Crystal, Symmetry, Case, experimental value, Method, Result
Ta3As2O10F, C2, -, -, "a learned potential, harmonic, at constant volume, on a structure that the potential relaxed and DFT didn't", harmonic phonon heat capacity at 298 K calculated with a machine-learned potential 296 J/(mol K)
LaCu2Si2, I4/mmm, -, "Sommerfeld coefficient 4 mJ/(mol K²) (ThCr2Si2 type, approximate)", r2SCAN with the coupling to phonons, γ (r2SCAN) 4.32 mJ/(mol K²)
trigonal In3Ni2, No. 164, -, -, "PET-OMat, by thermodynamic integration", melting point predicted by a universal machine-learning interatomic potential 950 K; heat of fusion by a universal potential 81.5 kJ/mol; ΔV/V on melting (uMLIP) 8.1 %
orthorhombic UMnO4, No. 74, -, -, "PET-OMat, harmonic (on a structure that the potential relaxed and DFT didn't)", MLIP ratio of the top to the bottom of the first phonon gap (1 if gapless) 1; E_ZP (ML potential) 55.5 meV atom⁻¹; vibrational contribution to the entropy at T = 298 K (ML potential) 139.2 J/(mol K); harmonic phonon heat capacity at 298 K calculated with a machine-learned potential 123.0 J/(mol K)
MgZnO2, R-3m, -, -, GGA-PBEsol, third-law entropy at 298.15 K 74.16 J/(mol K)
cubic ZnBa2TeO6, No. 225, -, -, "a learned potential, harmonic, at constant volume, on a structure that the potential relaxed and DFT didn't", harmonic phonon heat capacity at 298 K calculated with a machine-learned potential 201 J/(mol K)
tetragonal Ir15Zr2U3, No. 123, -, -, "PBEsol, quasi-harmonic to first order, at constant pressure", PBEsol specific heat at constant pressure at 300 K 494 J/(mol K)
rhombohedral Ba3NaSbO6, No. 167, element: Sb, -, "a learned potential, harmonic, at constant volume, on a structure that the potential relaxed and DFT didn't", harmonic phonon heat capacity at 298 K calculated with a machine-learned potential 230 J/(mol K)
rock-salt RbBr, No. 225, -, "linear thermal expansion coefficient 38 10⁻⁶/K (NaCl type), Grüneisen parameter 1.43 (NaCl structure, 298 K, thermal expansion data), heat capacity 52.84 J/(mol K) (298 K), standard entropy 108.35 J/(mol K) (298 K)", GGA-PBEsol, mean linear thermal expansivity at 300 K 39.60 ppm/K; mode-averaged Grüneisen parameter at T = 300 K 1.621; heat capacity at 300 K under constant pressure 52.24 J/(mol K); third-law entropy at 298.15 K 108.22 J/(mol K)
CsRb2NaSe2, Cmcm, element: Cs, -, "a learned potential, harmonic, at constant volume, on a structure that the potential relaxed and DFT didn't", harmonic phonon heat capacity at 298 K calculated with a machine-learned potential 147.0 J/(mol K)
zinc-blende BP, -, -, "linear thermal expansion coefficient 3.65 10⁻⁶/K (zincblende), heat capacity 29.6 J/(mol K) (300 K), standard entropy 6.4 cal/(mol K) (cubic, 298 K)", PET-OMAD-S (machine-learned potential), mean linear thermal expansivity at 300 K 2.849 ppm/K; mode-averaged Grüneisen parameter at T = 300 K 0.628; heat capacity at 300 K under constant pressure 30.26 J/(mol K); third-law entropy at 298.15 K 21.36 J/(mol K)
trigonal SiC, No. 156, -, SiC (phase not stated): standard entropy 16.61 J/(mol K) (298.15 K), GGA-PBEsol, third-law entropy at 298.15 K 18.590 J/(mol K)
triclinic Hf5Sc2O13, No. 1, -, -, "PBEsol, quasi-harmonic to first order, at constant pressure", PBEsol specific heat at constant pressure at 300 K 390 J/(mol K)
half-Heusler SnNiTi, No. 216, -, "linear thermal expansion coefficient 10.3 10⁻⁶/K (cubic half-Heusler, 295 K, temperature-dependent powder X-ray diffraction)", GGA-PBEsol, lowest optical phonon frequency at Γ (imaginary shown as negative) 225.9 1/cm; mean linear thermal expansivity at 300 K 8.442 ppm/K; mode-averaged Grüneisen parameter at T = 300 K 1.548; heat capacity at 300 K under constant pressure 69.81 J/(mol K); third-law entropy at 298.15 K 86.37 J/(mol K)
cubic NbO, No. 221, at 1.5 GPa, "NbO (Pm-3m) at ambient pressure: linear thermal expansion coefficient 4.8 10⁻⁶/K (295 to 1123 K, quoted in a table), heat capacity 9.86 cal/(mol K) (298 K), standard entropy 48.1 J/(mol K) (298 K)", GGA-PBEsol, lowest optical phonon frequency at Γ (imaginary shown as negative) 166.4 1/cm; mean linear thermal expansivity at 300 K 4.708 ppm/K; mode-averaged Grüneisen parameter at T = 300 K 1.411; heat capacity at 300 K under constant pressure 40.26 J/(mol K); third-law entropy at 298.15 K 39.24 J/(mol K)
trigonal Ir2AgY3, No. 164, -, -, GGA-PBEsol, mean linear thermal expansivity at 300 K 10.08 ppm/K; mode-averaged Grüneisen parameter at T = 300 K 1.801; heat capacity at 300 K under constant pressure 149.58 J/(mol K); third-law entropy at 298.15 K 255.24 J/(mol K)
orthorhombic Pd4CaSrP4, No. 65, -, -, GGA-PBEsol, mean linear thermal expansivity at 300 K 14.65 ppm/K; mode-averaged Grüneisen parameter at T = 300 K 2.307; heat capacity at 300 K under constant pressure 241.2 J/(mol K); third-law entropy at 298.15 K 333.3 J/(mol K)
rock-salt KI, -, -, "linear thermal expansion coefficient 42.6 10⁻⁶/K (313 K), Grüneisen parameter 1.63 (298 K, thermal expansion), heat capacity 53 J/(mol K) (298 K), standard entropy 104 J/(mol K) (cubic)", PET-OMAD-S (machine-learned potential), mean linear thermal expansivity at 300 K 38.78 ppm/K; mode-averaged Grüneisen parameter at T = 300 K 1.446; heat capacity at 300 K under constant pressure 51.84 J/(mol K); third-law entropy at 298.15 K 109.82 J/(mol K)
Li4Ni4FeO9, C2/m, -, -, "r2SCAN+U, harmonic", "first phononic bandgap edge ratio f_upper/f_lower from r2SCAN+U (1 when there is no gap) 1; phonon zero-point energy E_ZP from r2SCAN with a Hubbard U correction 66.5 meV atom⁻¹; S_vib (298 K, r2SCAN+U) 297 J/(mol K)"
trigonal La2S3, No. 164, -, "La2S3 (phase not stated): heat capacity 28.894 cal/(mol K) (298 K), standard entropy 39.43 cal/(mol K) (298 K); La2S3 (γ, Th3P4-defect structure, I-43d): linear thermal expansion coefficient 9.9 10⁻⁶/K", PET-OMAD-S (machine-learned potential), lowest optical phonon frequency at Γ (imaginary shown as negative) 60.70 1/cm; mean linear thermal expansivity at 300 K 9.587 ppm/K; mode-averaged Grüneisen parameter at T = 300 K 1.016; heat capacity at 300 K under constant pressure 119.85 J/(mol K); third-law entropy at 298.15 K 191.10 J/(mol K)
CsCdSb, P-6m2, element: Cs, -, "PBEsol, harmonic", "PBEsol first phonon gap edge ratio (upper/lower, 1 if gapless) 1; PBEsol zero-point energy 14.5 meV atom⁻¹; PBEsol vibrational entropy S_vib at 298 K 161.1 J/(mol K); mean vibration frequency ⟨ω⟩ of cesium atoms with the PBEsol functional 49 1/cm; mean force constant of Cs (PBEsol) 20 N/m; DFT-PBEsol per-axis ⟨u²⟩^(1/2) of Cs at T = 0 K 0.0526 Å"
orthorhombic SnNbTi, No. 62, element: Sn, -, "PBEsol, harmonic", "PBEsol first phonon gap edge ratio (upper/lower, 1 if gapless) 1; PBEsol zero-point energy 33.6 meV atom⁻¹; PBEsol vibrational entropy S_vib at 298 K 92.1 J/(mol K); mean vibration frequency ⟨ω⟩ of tin atoms with the PBEsol functional 148 1/cm; mean force constant of Sn (PBEsol) 174 N/m; DFT-PBEsol per-axis ⟨u²⟩^(1/2) of Sn at T = 0 K 0.0333 Å"
TaW2, I4/mmm, -, -, PET-OMAD-S (machine-learned potential), lowest optical phonon frequency at Γ (imaginary shown as negative) 153.8 1/cm; mean linear thermal expansivity at 300 K 5.294 ppm/K; mode-averaged Grüneisen parameter at T = 300 K 1.637; heat capacity at 300 K under constant pressure 72.12 J/(mol K); third-law entropy at 298.15 K 103.71 J/(mol K)
rhombohedral HfMgO3, No. 161, -, -, "PBEsol, harmonic, at constant volume", vibrational heat capacity at 298 K from PBEsol harmonic phonon calculations 95.5 J/(mol K)